tetragonal Cu₂I₄Te [I4/m, tetragonal] by r2SCAN+rVV10 => mean Bader basin volume (Cu) 15.5 Å³, mean Bader basin volume (Te) 36.8 Å³, mean Bader basin volume (I) 38.7 Å³
herzenbergite (SSn), uniaxial [001] strain of -1% by r2SCAN => energy relative to the unstrained cell 0.119 meV/atom, uniaxial stress, positive in tension -0.160 GPa
tetragonal AsPd₂SiSr [I4mm, tetragonal] by r2SCAN => computed band gap 0.00 eV
tetragonal Al₂Ni₃PdTi₂ [P4̄m2, tetragonal] by r2SCAN => bulk modulus 179 GPa
RuW2Te4 [P1] by r2SCAN+rVV10 => volume 25.3 Å³ per atom
Ba2MgIrO6 [Fm-3m] by r2SCAN => volume 13.2 Å³ per atom
RuRhGaGe [F-43m] by r2SCAN => bulk modulus 218 GPa
monoclinic Al₃In₂P₅ [Cm, monoclinic], Zn replacing Al (site 2 of 3), 1 out of 9 by HSE06 => computed widest gap near the Fermi level 2.181 eV, computed gap between filled and empty levels 0.000 eV
rhombohedral NaNb₄O₂₄P₆ [R3̄, rhombohedral] by r2SCAN => mean Bader charge (Na) 0.91 e, mean Bader charge (Nb) 2.76 e, mean Bader charge (P) 3.91 e, mean Bader charge (O) -1.48 e
rhombohedral CrCu₆Pd₁₂ [R3̄, rhombohedral] by r2SCAN => energy of formation -0.09 eV per atom
Co2Pd6Cu [Fmmm] by r2SCAN (remark: metallic, and in good metals electrons carry most of the heat) => bulk over shear modulus 2.97, longitudinal sound speed 4.82 km/s, transverse sound speed 2.32 km/s, mean sound speed 2.61 km/s, Debye temperature 323 K, minimum lattice thermal conductivity 0.91 W/(m K)
TaGeAs [P3212] by PET-OMat-S (machine-learned potential) => volume 16.8 Å³ per atom
trigonal CdMg₂O₃ [P3̄m1, trigonal], N replacing O, Wyckoff 2d, x = 1/3, y = 2/3, z = 0.81 by HSE06 => transition level below conduction band (+3/+1) 3.18 eV, transition level above valence band (+1/0) 0.96 eV, transition level below conduction band (+1/0) 2.68 eV, transition level above valence band (0/-1) 1.79 eV, transition level below conduction band (0/-1) 1.86 eV
rhombohedral AsBi₃Te₆ [R3m, rhombohedral] by HSE06 => computed least direct gap 0.65 eV
TiVSn2S8 [P-3m1] by MS0 => net moment 0.08 μB per atom
P6/mmm YSi2(10-10) on Fm-3m Al(100), fit 2 by r2SCAN+rVV10 => work of separation 2.21 J/m², shortest distance across 2.60 Å, contact potential 0.242 eV
monoclinic Fr₂K₄O₅Zn₂ [C2/m, monoclinic] by r2SCAN => electron density of states mass 0.38 m_e, effective density of conduction states at 300 K 5.8e+18 per cm³, distance to the next conduction band 1.92 eV, hole mass 32 m_e, hole density of states mass 21 m_e, effective density of valence states at 300 K 2.5e+21 per cm³
SrCu2Se2 [P-3m1] by HSE06 => energy of formation -1.05 eV per atom
orthorhombic CuGeSe₃Y [Cmcm, orthorhombic] by r2SCAN shifted to the HSE06 gap => computed onset above band gap 0.64 eV, onset of direct absorption at 10 per μm 2.17 eV, direct absorption at 589 nm 8.7 per μm, efficiency of an ideal solar cell 0.5 μm thick by direct absorption 17.1 %
tetragonal InRh₂Zr₂ [P4/mbm, tetragonal], (100) facet, slab thickness = 11.2 Å by optB88-vdW (remark: doubtful: it includes the strain energy of another functional's geometry) => surface energy 1.89 J/m²
monoclinic AgGe₂InO₆ [C2/c, monoclinic] by r2SCAN => elastic constant (C46) -0.6 GPa
amorphous Ga74Sn26 oxide by r2SCAN+rVV10 (remark: a learned potential made the glass) => harmonic heat capacity (500 K) 0.535 J/(g K), harmonic heat capacity (600 K) 0.554 J/(g K)
monoclinic CsNiS₃Ta [P2₁/m, monoclinic] by r2SCAN => mean Bader basin volume (Cs) 34.8 Å³, mean Bader basin volume (Ni) 11.7 Å³, mean Bader basin volume (Ta) 12.4 Å³, mean Bader basin volume (S) 25.4 Å³
monoclinic Se₅SnY₅ [C2/m, monoclinic] by r2SCAN+rVV10 => wavelength (dip in reflectance) 520 nm, reflectance (dip in reflectance) 23 %
orthorhombic Ba₂Pt₃ [Cmce, orthorhombic], (110) facet, slab thickness = 4.9 Å by BEEF-vdW => surface ionization energy 3.33 eV
MoTa₃, (100) slab, ~9 Å slab cut parallel to {110} of the cubic parent structure, with W occupying the outermost Mo sites by r2SCAN => density of states within about 0.2 eV of the Fermi level 0.975 states/eV per atom
Y₃Ge₄ (001) with an Ir₂Si (001) overlayer by r2SCAN+rVV10 => work of separation 3.62 J/m², shortest distance across 2.44 Å, contact potential 2.23 eV
PtAgCuAl [Pmmm], +0.8% biaxial strain in the (001) plane by WC => density of states within about 0.2 eV of the Fermi level 0.368 states/eV per atom, mean Fermi velocity 7.154 10⁵ m/s
monoclinic Ca₂O₅W [C2, monoclinic], (201̄) facet, Ca-terminated, with O beneath by r2SCAN => surface energy 0.83 J/m²
orthorhombic CaNi₅ [Imma, orthorhombic] by r2SCAN => absorption of a small sphere in water (400 to 700 nm) 18 μm²/μm³, absorption of a small sphere in water (700 to 1350 nm) 4.7 μm²/μm³
Tl2SnO3 [Pnma] by r2SCAN (remark: without LO-TO splitting) => top optical phonon 581 cm⁻¹
orthorhombic FeO₃Tl [Pnma, orthorhombic] by r2SCAN => Neel temperature 531 K, mean field temperature 719 K, Curie Weiss temperature -723 K, magnon bandwidth 82 meV, fastest magnon speed 29 km/s [experiment: Néel temperature 560 K (by magnetic measurements)]